Measurements on LiCl (Fm-3m) find a highest zone-centre phonon of 201 cm⁻¹ (film, far-infrared transmission). According to PBEsol, rock salt lithium chloride (remark: without LO-TO splitting) has a top zone-centre optical mode of 207 cm^-1.

At the r2SCAN level, hexagonal Ce-Ni-Zn compound CeNiZn (space group P-62m, no. 189) shows a density ρ of 8.12 g/cm^3, a cohesion energy of 3.73 eV per atom and a N(E_F) of 1.06 per eV per atom.